Calculated properties

r2SCAN, at 300 K with vibrations run on Ti₃La₄O₁₂ [R3̄, No. 148] finished: phonon-corrected volume V at room temperature from the r2SCAN meta-GGA = 12.48 Å3/atom; vs experiment: volume = 12.33 Å³/atom (diffraction)
r2SCAN, at 300 K with vibrations run on Al₃Ni₄Ta [R3̄m, No. 166] finished: phonon-corrected volume V at room temperature from the r2SCAN meta-GGA = 12.63 Å3/atom
r2SCAN+rVV10, at 300 K with vibrations run on Zn3BeS4 [I-42m] finished: phonon-corrected volume V at room temperature from the r2SCAN meta-GGA = 18.13 Å3/atom